Simulation summary

We ran r2SCAN+U on NaZnCo2F8 (space group Cmmm) and found that its conduction-band effective mass along c is 15 m_e and its electron effective mass along a is 16 m_e.

We ran GGA-PBEsol on hexagonal SiP2O7 (space group No. 176) (+1% biaxial strain in the (0001) plane) and found that its static k value is 6.0.

We ran GGA-PBEsol on trigonal Zn2Pt2Si (space group No. 164) (on the lattice of Pt2Zn2Ge) and found that its electronic DOS in a window of about ±0.2 eV centered on the Fermi energy is 0.331 states/eV per atom, its intraband plasma frequency ω_p (isotropic average) is 6.315 eV, its Drude ħω_p (ab-plane component) is 6.858 eV, its unscreened plasma frequency along c is 5.055 eV, its ρ × λ (directional average) is 10.87 10⁻¹⁶ Ω m² and its in-plane ρ_0 × λ (⊥ c) is 9.548 10⁻¹⁶ Ω m².

When V2FeCo9 (space group P4/mmm) is calculated with r²SCAN, the mean V Bader volume is 9.1 Å3, the mean Fe Bader volume is 10.4 Å3 and the mean Co Bader volume is 11.5 Å3.

We ran r²SCAN on RaCaGe (space group P4/nmm) and found that its electronic band gap at the r2SCAN level without SOC is 0.27 eV.

When LiSrLaO3 (space group Pnma) is calculated with r²SCAN, the E above hull is 0.0 meV/atom, the energy of cohesion is 5.67 eV atom⁻¹ and the mass density is 5.63 g/cc.

We ran r2SCAN+rVV10 on orthorhombic MgYCsS3 (space group No. 63) and found that its conduction-band effective mass is 0.82 m_e.

We ran r²SCAN on monoclinic Ti2ZnSrO6 (space group No. 15) and found that its wavenumber of the most intense infrared band is 571 cm^-1, its infrared intensity I_IR of the strongest IR-active phonon is 2562 km/mol, its sum of infrared (IR) band intensities is 10013 km/mol and its frequency of the highest polar LO mode is 889 cm^-1.

We ran r2SCAN+rVV10 on triclinic OsSrLi2Cl8 (space group No. 2) and found that its electron effective mass along a direction 6° from [110] is 20 m_e.

When p-type carriers in monoclinic Sb2Te3 (space group No. 12) is calculated with HSE06 with spin–orbit coupling, the thermoelectric power at 300 K and a carrier density of 1e+18 cm⁻³ is 366 μV/K, the thermoelectric power at 300 K and a carrier density of 1e+19 cm⁻³ is 184 μV/K, the thermoelectric power at 300 K and a carrier density of 1e+20 cm⁻³ is 85 μV/K and the thermoelectric power at 300 K and a carrier density of 1e+21 cm⁻³ is 25 μV/K.

We ran r2SCAN+rVV10 on tetragonal LaBaO2Cl (space group No. 99) and found that its E above hull is 81 meV/atom, its energy of cohesion is 5.98 eV atom⁻¹ and its mass density is 4.52 g/cc.

When single-layer SnSe2 contacted by W(111) is calculated with r2SCAN+rVV10 (remark: the sheet didn't stay whole), the work of separation without relaxation is 5.992 J m⁻², the monolayer–substrate separation is 1.552 Å, the contact work function is 4.215 eV and the sheet-induced vacuum level shift is 1.548 eV.

We ran r²SCAN on tetragonal Ga2LaCa (space group No. 123) and found that its calculated bandgap is 0.00 eV.

We ran r2SCAN+rVV10 on amorphous Bi58Nb42 oxide (remark: a learned potential made the glass) and found that its harmonic vibrational heat capacity per unit mass at 100 K is 0.150 J/g·K, its harmonic vibrational heat capacity per unit mass at 150 K is 0.207 J/g·K, its harmonic vibrational heat capacity per unit mass at 200 K is 0.250 J/g·K, its harmonic vibrational heat capacity per unit mass at 250 K is 0.281 J/g·K, its harmonic vibrational heat capacity per unit mass at 300 K is 0.303 J/g·K and its harmonic vibrational heat capacity per unit mass at 400 K is 0.331 J/g·K.

We ran r²SCAN on monoclinic Cu7Ni3 (space group No. 12) (remark: metallic, and in good metals electrons carry most of the heat) and found that its B/G is 2.81, its longitudinal sound velocity is 5.39 km s⁻¹, its S-wave velocity V_S is 2.65 km s⁻¹, its average speed of sound is 2.97 km s⁻¹, its Debye temperature θ_D is 397 K and its κ_min is 1.2 W/(m K).

We ran r2SCAN+rVV10 on monoclinic U2Tl3KS6 (space group No. 12) and found that its mean atomic volume is 27.7 Å³ per atom.

When rhombohedral Cr3MnMg2S8 (space group No. 166) is calculated with r²SCAN, the local magnetic moment on Mn is 3.85 μ_B and the local magnetic moment on Cr is 2.79 μ_B.

We ran r²SCAN on cubic Ti2Tl2O7 (space group No. 227) and found that its formation energy per atom is -2.09 eV atom⁻¹.

When langbeinite-type Zr2Ba2Si3O12 is calculated with r²SCAN, the E above hull is 23 meV/atom, the energy of cohesion is 6.70 eV atom⁻¹ and the mass density is 4.42 g/cc.

We ran r²SCAN on BeS (space group P63mc) (at 600 K) and found that its lattice contribution to the thermal conductivity is 41 W/(m K), its κ_lat without phonon-isotope scattering is 42 W/(m K), its lattice thermal conductivity κ_L for 100 nm grains is 25 W/(m K), its thermal diffusivity of the lattice is 16 mm²/s, its heat capacity at constant volume (C_v) is 2.63 MJ/(m³ K) and its C_v-weighted anharmonic phonon linewidth as % of frequency is 0.91.

We ran r²SCAN on ZrOs2 (space group P63/mmc) and found that its CIE L* is 83, its colour parameter a* is 0.00, its b* is 3 and its CIE 1976 a,b chroma is 3.

We ran a dielectric-dependent hybrid with spin–orbit coupling on a β-(AlxGa1−x)2O3 (x = 0.625)/β-(AlxGa1−x)2O3 (x = 0.375) heterostructure, (−201) orientation, at the in-plane lattice constant of β-Al1.25Ga0.75O3 (remark: this method failed a lab check: barrier for holes) and found that its valence band offset E_v(β-Al1.25Ga0.75O3) − E_v(β-Al0.75Ga1.25O3) is -0.161 eV.

When tetragonal BiHfTi2 (space group No. 123) (on the lattice of Ti2TaBi) is calculated with HSE, the lowest Γ-point phonon frequency excluding acoustic modes (imaginary reported as negative) is 109.1 cm^-1.

When hexagonal Ni2Si3 (space group No. 194) is calculated with PET-OMat-S (machine-learned potential), the bulk modulus is 152 GPa.

We ran r2SCAN+U shifted to the HSE06 gap on tetragonal NiGd2O4 (space group No. 139) and found that its photon energy hν at the 1 per micron onset of direct absorption is 3.68 eV, its calculated absorption onset relative to the band gap is 0.95 eV, its photon energy hν at the 10 per micron onset of direct absorption is 4.79 eV, its direct-transition absorption coefficient α(589 nm) is 0.00 per μm and its ideal solar conversion efficiency of a 0.5 micron thick PV cell without phonon-assisted absorption is 0.5 %.

When monoclinic MnGeTe4 (space group No. 10) is calculated with r2SCAN+rVV10, the magnetic moment is 0.48 μB/atom.

When tetragonal Sn2Ru (space group No. 140) (-2% biaxial strain in the (110) plane) is calculated with optB88-vdW, the mean atomic volume is 20.4 Å³ per atom. As measured, unstrained Sn2Ru (I4/mcm) has a volume of 19.37 Å³/atom (diffraction).

When trigonal Ti2CoTe5 (space group No. 164) is calculated with r2SCAN+rVV10, the formation energy per atom is -0.64 eV atom⁻¹.

When orthorhombic CuSiO3 (space group No. 51) is calculated with SCAN0 (remark: not the ground state), the calculated gap between the highest occupied and lowest unoccupied levels is 5.671 eV and the largest local magnetic moment (spin contribution) is 0.795 μ_B.

When trigonal NpRhYO6 (space group No. 163) is calculated with r2SCAN+U, the occupation n_5f per Np atom is 3.6, the centroid of the occupied Np 5f PDOS (E_VBM = 0) is -2.15 eV, the occupation n_2p per O atom is 4.7 and the centroid of the occupied O 2p PDOS (E_VBM = 0) is -3.42 eV.

When Ba3Sc2O5Te (space group P4/mmm) is calculated with r²SCAN, the B/G is 1.68, the longitudinal sound velocity is 5.08 km s⁻¹, the S-wave velocity V_S is 2.92 km s⁻¹, the average speed of sound is 3.25 km s⁻¹, the Debye temperature θ_D is 362 K and the κ_min is 0.85 W/(m K).

We ran r²SCAN on orthorhombic AuTiZrN (space group No. 63) and found that its ε_2^inter(0.5 eV) is 59, its ε_2^inter(0.75 eV) is 41, its ε_2^inter(1 eV) is 31, its ε_2^inter(1.25 eV) is 32, its ε_2^inter(1.5 eV) is 28 and its ε_2^inter(2 eV) is 18.